DFT results

At the DFT (r2SCAN) level, Sr2RhIr3Ge4 in P-4m2 shows an optical dielectric constant (real part, 633 nm) of -5.5 and an imaginary dielectric function ε_2(633 nm) of 14.
According to r2SCAN+rVV10, Rb3PuCl6 in P21/c has a heat of formation of -2.40 eV per atom.
According to r2SCAN+U, KTiF4 in Pnma has a net spin moment of 0.00 Bohr magnetons per atom.
At the DFT (r2SCAN) level, Ca2Pd4AlSn3 in P-4m2 shows a plasma frequency ω_p of 5.14 eV, a root-mean-square Fermi velocity of 6.62 ×10⁵ m/s, a ρ·λ of 12.7 ×10⁻¹⁶ Ω m², a lowest Drude plasma frequency of 4.18 eV, a largest principal plasma frequency of 5.56 eV and a ρλ along the most favorable axis of 10.6 ×10⁻¹⁶ Ω m².
At the r2SCAN+rVV10 with HSE06 band edges level, the In_Cd defect in stannite-type Cu2CdSiTe4 shows an emission linewidth at 300 K for hole capture by the 0 charge state of 0.26 eV.
According to r2SCAN, from the optical spectrum, In6Ga in Pbcm has an ω_p,intra of 5.29 eV.
At the HSE06+SOC level, conduction electrons in Cd(CH4N2S)2(SCN)2·2H2O in P-1 shows a Seebeck coefficient at 600 K and a carrier concentration of 1e+18 cm⁻³ of -718 μV/K, a Seebeck coefficient at 600 K and a carrier concentration of 1e+19 cm⁻³ of -520 μV/K, a Seebeck coefficient at 600 K and a carrier concentration of 1e+20 cm⁻³ of -321 μV/K and a Seebeck coefficient at 600 K and a carrier concentration of 1e+21 cm⁻³ of -119 μV/K.
At the r2SCAN+SOC level, Pt2PdAl in P4/mbm shows an atomic volume of 14.8 A^3/atom.
At the r2SCAN+rVV10 level, AmI2 in P21/c (at 300 K) shows a frequency at 50% cumulative lattice thermal conductivity of 20 cm-1 and a frequency at 90% cumulative lattice thermal conductivity of 62 cm-1.
At the hybrid DFT (HSE06) level, BaRu2Ge2 in Fddd shows an electronic DOS in a window of about ±0.4 eV centered on the Fermi energy of 0.200 states/eV per atom.
According to vdW-DF2, LaCuOSe in P4/nmm has an atomic volume of 20.1 A^3/atom. As measured, it has a volume of 18.19 Å³/atom (diffraction).
At the r2SCAN+SOC level, valence-band holes in rock-salt TiC in Fm-3m (remark: The undoped crystal's own electrons and holes change the coefficient by 10 μV/K or more up to 10²¹ per cm³ at 300 K, up to 10²¹ at 600 K and up to 10²¹ at 900 K, and the second set's often at heavier doping and lower temperature too. Those values, of which some even have their sign reversed, hang on the overlap, and on giving electrons and holes the same relaxation time. r2SCAN can close a real gap. HSE06 gives these bands no gap) shows a Seebeck coefficient at 300 K and a carrier concentration of 1e+18 cm⁻³ of -5 μV/K, a Seebeck coefficient at 300 K and a carrier concentration of 1e+19 cm⁻³ of -5 μV/K, a Seebeck coefficient at 300 K and a carrier concentration of 1e+20 cm⁻³ of -5 μV/K and a Seebeck coefficient at 300 K and a carrier concentration of 1e+21 cm⁻³ of -5 μV/K.